[r²SCAN] La4FeAg (C2/c): density of states at the Fermi level = 0.87 per eV per atom
[r²SCAN] Ca1 In4 Zn1 (Cmcm): lightness in the CIE L*a*b* color space = 89, a* value = 1, b* value = 0.00, C* (CIELAB color) = 1
[r²SCAN] Ba12 O19 V4 (C2/m), (110) surface, outermost layer Ba2O (out of Ba4O), subsurface 2 O and, on the other side, outermost layer 2 Ba (out of Ba4O), subsurface O: average surface energy = 0.61 J/m^2, average of the principal surface stresses (mean of both faces, tension positive) = 0.1 N/m
[r²SCAN] In2 Nb5 Ti4 (C2/m): elastic stiffness constant C46 = -1.1 GPa
[r2SCAN+rVV10] ordered Sr0.8Ca0.2Se (I4/mmm): computed E_g^dir = 2.62 eV
[r2SCAN+rVV10] C13H12FNO4 (P-1): EFG tensor eigenvalue V_zz for N = -4.93 ×10²¹ V/m², N-site field-gradient asymmetry parameter = 0.58, N quadrupolar coupling constant C_Q (absolute value) = 2.44 MHz, highest ν_NQR(N) = 2.18 MHz, EFG tensor eigenvalue V_zz for F = 27.4 ×10²¹ V/m², F-site field-gradient asymmetry parameter = 0.18
[r2SCAN+rVV10] Br6 In1 Na1 Tl2 (R-3): EFG tensor eigenvalue V_zz for Na = 0.25 ×10²¹ V/m², Na-site field-gradient asymmetry parameter = 0.00, Na quadrupolar coupling constant C_Q (absolute value) = 0.638 MHz, highest ν_NQR(Na) = 0.319 MHz, EFG tensor eigenvalue V_zz for Tl = 6.47 ×10²¹ V/m², Tl-site field-gradient asymmetry parameter = 0.00
[r2SCAN+rVV10] cubic NdSe (100)/antifluorite Na2O (110) (remark: this method failed a lab check: work of separation): work per unit area to separate the interface into two free surfaces = 1.02 J/m^2
[r²SCAN] Ge6 Ta5 Ti5 (Amm2): Fermi-level density of states g(E_F) in the presence of SOC = 0.67 per eV per atom
[r²SCAN] Y3Cu4Au2 (C2/m): average Y Bader charge = 1.75 e, average Cu Bader charge = -0.60 e, average Au Bader charge = -1.41 e
[r²SCAN] Bi2(CO3)3 (I213), neutral O vacancy, site 24c at 0.0 0.13 0.27, O-rich: energy of formation = 3.84 eV
[SCAN+rVV10] Pt5 Zn1 (Cmmm) (remark: doubtful: it includes the strain energy of another functional's geometry): heat of formation = -0.28 eV atom⁻¹
[r²SCAN] Ir1 Sb1 Sr1 (Pnma): heat of formation = -0.67 eV atom⁻¹
[PET-OMat-S (machine-learned potential)] Al5 Pt1 Ta1 Ti1 (Pmm2): lowest optical phonon frequency at Γ (imaginary shown as negative) = 88.85 1/cm
[r2SCAN+rVV10 shifted to the HSE06 gap] LaCm3O4Br4 (Amm2): n(0) = 2.08, electronic contribution to the dielectric constant = 4.33, n(589 nm) = 2.12, long-wavelength refractive-index anisotropy = 0.059, optical anisotropy Δn (589 nm) = 0.062, constringence = 38
[HSE06] Ba2Hf3S8 (C2/m): computed E_gap = 2.61 eV
[r2SCAN+rVV10] Hf1 S1 Se2 (P2_1/m), (102) surface: surface formation energy = 0.33 J/m^2
[r²SCAN] Au2 Ge1 In1 La1 (P4/nmm): La 5d orbital occupancy per atom = 2.1, lanthanum 5d band centre (filled states only, Fermi level at zero) = -2.45 eV, La 4f orbital occupancy per atom = 0.2, lanthanum 4f band centre (filled states only, Fermi level at zero) = -1.90 eV, Au 5d orbital occupancy per atom = 9.6, gold 5d band centre (filled states only, Fermi level at zero) = -5.10 eV
[r2SCAN+SOC] Au4 Ca1 Pt2 (I4/mmm): N(E) within ~0.4 eV of E_F = 0.426 states/eV per atom
[r2SCAN+rVV10] La4AuTe3 (Cmmm) (remark: metallic, and in good metals electrons carry most of the heat): K/G = 2.30, P-wave velocity V_P = 3.60 km/s, sound velocity v_T (shear mode) = 1.89 km/s, average elastic wave velocity v_m = 2.11 km/s, Debye temperature = 196 K, minimum lattice thermal conductivity = 0.40 W/m·K
[r2SCAN+rVV10] Mn2 Pt1 S6 (C2/m), (20-1) surface, outermost layer 3 S, subsurface Mn2Pt: E_cleav = 20.7 meV Å⁻², tensile surface stress τ averaged over in-plane directions = 0.1 N/m
[GW (G₀W₀@r2SCAN)] La1 N1 O2 Zr1 (Pnma): computed E_gap = 3.07 eV; vs measured: band gap 2.8 eV
[r²SCAN] Mg3 Pd12 Ta1 (P4/mmm): Fermi-level density of states g(E_F) in the presence of SOC = 0.82 per eV per atom
[PBEsol] NbW (Amm2), (110) surface, 8.3 Å film: N(E) within ~0.2 eV of E_F = 0.887 states/eV per atom
[PBEsol] V4CdO10 (Amm2), +1.5% uniaxial strain along [001]: V/N = 14.9 Å^3/atom
[r2SCAN+rVV10] Ag1 Cd1 Cl4 Cs1 (P2_1/m): ΔE(VB1–VB2) = 0.24 eV
[r2SCAN+U] Mn1 O6 Te1 Zn1 (P4_2nm), temperature: 300 (remark: without scattering by spins): largest principal value of the r2SCAN+U BTE lattice thermal conductivity tensor at 300 K = 16.61 W/m·K, average lattice thermal conductivity of the isotopically pure crystal at 300 K (BTE, r2SCAN+U) = 16.13 W/m·K, a-axis lattice thermal conductivity κ_lat at 300 K (r2SCAN+U, phonon BTE) = 15.28 W/m·K, lattice thermal conductivity along the b axis at 300 K (BTE, r2SCAN+U) = 15.28 W/m·K, c-axis lattice thermal conductivity at 300 K from the Boltzmann transport equation with r2SCAN+U = 16.61 W/m·K
[r²SCAN] Na5 Nb1 P4 Sr1 (Cc): energy above hull (E_hull) = 0.0 meV atom⁻¹, cohesive energy E_c = 3.24 eV atom⁻¹, ρ_calc = 2.53 g cm⁻³
[MACE-MPA-0 (machine-learned potential)] B1 Co1 (Cmcm), sheared by +3.38% between the [010] and [100] axes: lowest optical phonon frequency at Γ (imaginary shown as negative) = 191.8 1/cm
[r²SCAN] Ba4 Mn2 O11 Sb1 Ti1 (I4_1md): ρ_calc = 6.26 g cm⁻³, energy relative to competing phases = 46 meV atom⁻¹, cohesive energy E_c = 5.49 eV atom⁻¹
[r²SCAN] Au3 Ba3 Sr1 (P2_1/m): Ba 5p orbital occupancy per atom = 6.0, barium 5p band centre (filled states only, Fermi level at zero) = -14.45 eV, Au 5d orbital occupancy per atom = 9.9, gold 5d band centre (filled states only, Fermi level at zero) = -4.77 eV
[r2SCAN+rVV10 with HSE06 band edges] tetragonal Ba2OTe (001) covered by t-ZrO2 (001): valence band lineup (ZrO2 measured from Ba2OTe) = -3.16 eV, conduction band lineup (ZrO2 measured from Ba2OTe) = 0.12 eV